Calculated properties

Calculations on GaInAg₂Se₄ in I4̄, No. 82 with DFT-PBEsol yield an average volume per atom of 26 Å³/atom.
Calculations on Sn₂As₂Te₅ in P3̄m1, No. 164 with r²SCAN+rVV10 yield an average volume per atom of 30 Å³/atom.
Calculations on GeSi4S6 in F-43m with DFT (r2SCAN) yield an average volume per atom of 25 Å³/atom.
Calculations on AlCo₃ZrY in R3m, No. 160 with vdW-DF3-opt1 yield an average volume per atom of 15 Å³/atom.
Measurements on MoMnBa2O6 (Fm-3m) find a volume of 13.69 Å³/atom (diffraction). Calculations on double perovskite MoMnBa₂O₆ with r²SCAN+U yield an average volume per atom of 14 Å³/atom.
With MACE-MPA-0 (machine-learned potential), we obtain for TiCaGe₂O₇ in C2, No. 5 (biaxially strained by -1% in the (001) plane) an average volume per atom of 13 Å³/atom.
Calculations on Al₄AsSb₃ in Pmm2, No. 25 with DFT (LDA) yield an average volume per atom of 27 Å³/atom.
With MACE-MPA-0 (machine-learned potential), we obtain for Zn₃HgS₂Se₂ in Cmm2, No. 35 an average volume per atom of 24 Å³/atom.
Calculations on UTe4Cl6 in C2/m with r²SCAN+rVV10 yield an average volume per atom of 34 Å³/atom.
With hybrid DFT (HSE06), we obtain for HfZn₆O₈ in Fm3̄m, No. 225 an average volume per atom of 11 Å³/atom.
Calculations on Ag₂CaS₂ in P3̄m1, No. 164 with DFT-PBEsol yield an average volume per atom of 20 Å³/atom.
With r²SCAN+rVV10, we obtain for Tl3Cr2O8 in R-3m an average volume per atom of 15 Å³/atom.
With r²SCAN+U, we obtain for CoLaBaO₄ in P2₁2₁2₁, No. 19 an average volume per atom of 15 Å³/atom.
With hybrid DFT (HSE06), we obtain for HfGe2O6 in C2/c an average volume per atom of 14 Å³/atom.
Calculations on AlCoMnNb in F4̄3m, No. 216 with DFT (r2SCAN) yield an average volume per atom of 13 Å³/atom.
With r²SCAN+rVV10, we obtain for BiGdSrBaO₆ in P1̄, No. 2 an average volume per atom of 16 Å³/atom.
With DFT-PBEsol, we obtain for Al6C3TeS2 in C2 an average volume per atom of 16 Å³/atom.
With r²SCAN+rVV10, we obtain for Rh₂Mn₂MgP₄ in P3̄m1, No. 164 an average volume per atom of 15 Å³/atom.
With PET-OMAD-S (machine-learned potential), we obtain for Hg₃Cd₃Se₂TeS₃ in Cm, No. 8 an average volume per atom of 28 Å³/atom.
With r²SCAN+rVV10, we obtain for PtPdSi in P4/nmm, No. 129 an average volume per atom of 15 Å³/atom.
With DFT-PBEsol, we obtain for In₂Cu₂STe₃ in C2, No. 5 an average volume per atom of 27 Å³/atom.
With SevenNet-l3i5 (machine-learned potential), we obtain for MgB₂Te₄ in I4/m, No. 87 an average volume per atom of 28 Å³/atom.
Calculations on Mg3MoO6 in R-3 with r²SCAN+rVV10 yield an average volume per atom of 11 Å³/atom.
Calculations on GaFeTi in I4mm, No. 107 with DFT-PBEsol yield an average volume per atom of 13 Å³/atom.
Calculations on K3UBr6 in P21/c with r²SCAN+U yield an average volume per atom of 38 Å³/atom.
Calculations on CuRh₄Hf₅ in P4/mmm, No. 123 with PET-MAD-S 1.6 (machine-learned potential) yield an average volume per atom of 17 Å³/atom.
Calculations on Zr₃Sm₂O₉ in C2, No. 5 with DFT (r2SCAN) yield an average volume per atom of 13 Å³/atom.
Calculations on Sn₂Te₃ in P3̄m1, No. 164 with r²SCAN+rVV10 yield an average volume per atom of 32 Å³/atom.
Calculations on Mo₅As₂P₃ in P6̄m2, No. 187 with DFT (LDA) yield an average volume per atom of 15 Å³/atom.
Calculations on KHg2PdBr8 in P-1 with r²SCAN+rVV10 yield an average volume per atom of 30 Å³/atom.
Calculations on Tc₂YbO₈ in P3̄m1, No. 164 with r²SCAN+rVV10 yield an average volume per atom of 15 Å³/atom.
Calculations on Sn₂Ge₃Se₆ in C2, No. 5 with DFT (r2SCAN) yield an average volume per atom of 25 Å³/atom.